orthorhombic Pd2B (Pnnm, #58), (001) biaxial strain, ε = +0.75%; SevenNet-l3i5 (machine-learned potential); volume: 13.1 Å³/atom; vs experiment: unstrained Pd2B (Pnnm): volume 12.47 Å³/atom (diffraction)
trigonal PdCuAl3 (P3m1, #156); r2SCAN; volume: 15.3 Å³/atom
tetragonal BaCu2AlS4 (I-42m, #121); r2SCAN; volume: 21.0 Å³/atom
orthorhombic Al2MoO4(SeO3)2 (Pnma, #62); r2SCAN; volume: 12.6 Å³/atom
rhombohedral Mg2ScNi9 (R-3m, #166), (0001) biaxial strain, ε = -1%; PBEsol; volume: 12.3 Å³/atom
monoclinic SrIn2I4 (C2/m, #12), (010) biaxial strain, ε = -1.6%; rVV10; volume: 41.5 Å³/atom
orthorhombic Ti3GaN (Cmcm, #63); r2SCAN; volume: 13.5 Å³/atom
monoclinic Au2CdSiSeTe3 (Cm, #8); r²SCAN+rVV10+SOC; volume: 28.6 Å³/atom
hexagonal Zr6HfAl (P-6m2, #187); MACE-MPA-0 (machine-learned potential); volume: 22.1 Å³/atom
TbCu4Al8 (I4/mmm); r2SCAN; volume: 15.0 Å³/atom
monoclinic CH7N7O4 (Pc, #7); SCAN+rVV10; volume: 8.6 Å³/atom; vs experiment: volume 9.59 Å³/atom (293 K, diffraction)
triclinic C11H14Cl2F4N2OOs (P-1, #2); r²SCAN+rVV10; volume: 10.0 Å³/atom
tetragonal Pb4CdSe5 (I4/mmm, #139); PBEsol; volume: 27.4 Å³/atom
hexagonal Zn3Ga3Al (P63/m, #176); r2SCAN; volume: 16.1 Å³/atom
tetragonal KSrSb (P4/nmm, #129); PET-OMAD-S+D3(BJ) (machine-learned potential); volume: 39.7 Å³/atom
orthorhombic W2CoAg (Pmm2, #25), at 8 GPa; r2SCAN; volume: 14.1 Å³/atom